Calculated properties

## TiW3 (Fm-3m)
r2SCAN meta-GGA results
mean Ti on-site force constant: 210 N/m
mean W on-site force constant: 258 N/m

## Y2Ir2Ga (Immm)
r2SCAN meta-GGA results
reflectivity at 450 nm: 42 %
reflectivity at 550 nm: 42 %
reflectivity at 633 nm: 48 %
reflectivity at 650 nm: 51 %

## LaIrCuGa2 (No. 129)
r2SCAN meta-GGA results
mean Bader atomic volume of lanthanum: 21.2 Å³
mean Bader atomic volume of iridium: 21.5 Å³
mean Bader atomic volume of copper: 17.4 Å³
mean Bader atomic volume of gallium: 16.2 Å³

## ordered LiTa0.125Nb0.875O3 (No. 146)
r2SCAN meta-GGA results
volume per atom: 10.6 Å³/atom

## Hf3Pt4 (R-3)
r2SCAN meta-GGA results
400–700 nm absorption cross section per volume of a sphere in water in the small-particle limit: 15 μm²/μm³
700–1350 nm absorption cross section per volume of a sphere in water in the small-particle limit: 5.2 μm²/μm³

## ZrBi (No. 198)
HSE06 hybrid DFT results
calculated band-gap energy: 0.00 eV

## RuB2 (No. 59)
DFT (PBEsol) results
volume per atom: 8.8 Å³/atom
experiment: volume = 8.97 Å³/atom (diffraction)

## ZnMn12Al7Si11O44(AsO4) (No. 1)
r2SCAN+U results
volume per atom: 9.9 Å³/atom

## Co7Pt6 (No. 166)
r2SCAN meta-GGA results
electronic density of states at the Fermi level N(EF): 0.74 per eV per atom

## C19H13NO (P-1)
r2SCAN+rVV10 results
number of electrons in occupied 2p states per C atom: 2.8
mean energy of the filled carbon 2p states measured from the valence band edge: -5.16 eV
number of electrons in occupied 1s states per H atom: 0.7
mean energy of the filled hydrogen 1s states measured from the valence band edge: -6.15 eV
number of electrons in occupied 2p states per O atom: 4.7
mean energy of the filled oxygen 2p states measured from the valence band edge: -3.11 eV

## CoRuAg16 (No. 12)
HSE06 hybrid DFT results
mean density of states in a window of roughly ±0.4 eV centred on EF: 0.261 states/eV per atom
spin polarisation near the Fermi level: -11.07 %
maximum atom-resolved spin moment: 2.027 Bohr magnetons

## CuIn3 (No. 11)
r2SCAN meta-GGA results
mean Bader atomic volume of copper: 16.6 Å³
mean Bader atomic volume of indium: 23.2 Å³

## CuAl (No. 51)
r2SCAN meta-GGA results
max. phonon frequency: 391 cm⁻¹
mean phonon frequency: 209 cm⁻¹
Debye temperature ΘD based on the mean phonon frequency ⟨ω⟩: 400 K
maximum phonon gap: 30 cm⁻¹
ZPE: 38.8 meV atom⁻¹
gravimetric heat capacity at constant volume (298 K): 0.501 J g⁻¹ K⁻¹

## HfV2CN2 (No. 107)
MACE-MPA-0 (machine-learned potential) results
GH: 135.3 GPa
VRH Young's modulus: 346.1 GPa
C11: 498.0 GPa
C12: 228.4 GPa
C13: 129.1 GPa
C33: 411.4 GPa

## Al2VO5 (No. 15)
r2SCAN+U results
enthalpy of formation: -3.01 eV atom⁻¹

## AlGaAs2 (001)–nickel germanide interface
r2SCAN meta-GGA results
interface energy E_int: 1.22 J/m²

## alpha-Bi2Se3, Se-site vacancy (VSe), 6c site (0, 0, 0.21)
r2SCAN+rVV10 with HSE06 band edges results
remark: further charges may be stable
zero-phonon line energy E_ZPL for capture of a hole by the defect with charge 0: 0.44 eV
relaxation energy for hole capture in charge state 0: 0.33 eV
average phonon energy for hole capture in charge state 0: 10 meV
lower bound to the Huang-Rhys S factor for hole capture at a centre in charge state 0: 33.3
crossing-point barrier for nonradiative multiphonon hole capture by the center in charge state 0: 0.01 eV

## K2MgCrF6 (No. 139)
r2SCAN+U results
enthalpy of formation: -3.23 eV atom⁻¹

## diamond cubic Si (Fd-3m), C on Si's site next to interstitial Ni
HSE06 hybrid DFT results
M_tot (q = 0): 0 Bohr magnetons

## Pd2CrSe6 (C2/m)
r2SCAN+rVV10 results
remark: elastically unstable
elastic constant C44: 25.4 GPa
elastic constant C55: 11.4 GPa
elastic constant C66: -4.9 GPa
elastic constant C15: 1.4 GPa
elastic constant C25: -20.6 GPa
elastic constant C35: -10.8 GPa

## Sc5MoN6 (No. 12)
r2SCAN meta-GGA results
maximum ρλ over the transport axes: 140 ×10⁻¹⁶ Ω m²

## InAsSe3 (No. 160)
r2SCAN+rVV10 results
net spin moment: 0.00 Bohr magnetons per atom

## PdNiCuIn2(11-20) surface (No. 156), 6.4 Å slab
HSE06 hybrid DFT results
WF: 4.37 eV

## Mg4In4Sn (No. 139)
r2SCAN meta-GGA results
reflectivity at 450 nm: 87 %
reflectivity at 550 nm: 86 %
reflectivity at 633 nm: 84 %
reflectivity at 650 nm: 84 %

## Ti6PdAl (C2/m)
r2SCAN meta-GGA results
volume per atom: 16.5 Å³/atom

## Pd12Ag3Au (No. 123)
r2SCAN meta-GGA results
electronic density of states at the Fermi level N(EF): 1.00 per eV per atom

## NpP2BrO8 (No. 2)
r2SCAN meta-GGA results
minimum phosphorus–oxygen bond distance d_min: 1.51 Å
minimum bromine–oxygen bond distance d_min: 2.06 Å
minimum neptunium–oxygen bond distance d_min: 2.12 Å

## Ba4SnP4 (No. 137), 300 K
r2SCAN+rVV10 results
lattice thermal conductivity along the a axis: 1.7 W m-1 K-1
κph ∥ b: 1.7 W m-1 K-1
c-axis lattice thermal conductivity: 1.7 W m-1 K-1

## Pd2PtSi (Fmmm)
HSE06 hybrid DFT results
calculated band-gap energy: 0.00 eV

## non-crystalline 25.8Y2O3–47.8ZrO2–26.4HfO2 (mol%)
r2SCAN+rVV10 results
remark: a learned potential made the glass; this method failed its lab check; its conductivities tend to be low
κAF(600 K): 1.05 W m-1 K-1

## spinel FeCr2O4
optB88-vdW results
Fe spin moment: 3.08 Bohr magnetons
Cr spin moment: 2.34 Bohr magnetons

## Tl2CeCu2S4 (C2/m)
r2SCAN shifted to the HSE06 gap results
refractive index extrapolated to infinite wavelength: 2.89
ε∞: 8.33
RI at 589 nm: 3.42
birefringence in the long-wavelength limit: 0.355
Δn at 589 nm: 0.408
threshold energy for direct absorption of 1 per micrometer: 1.61 eV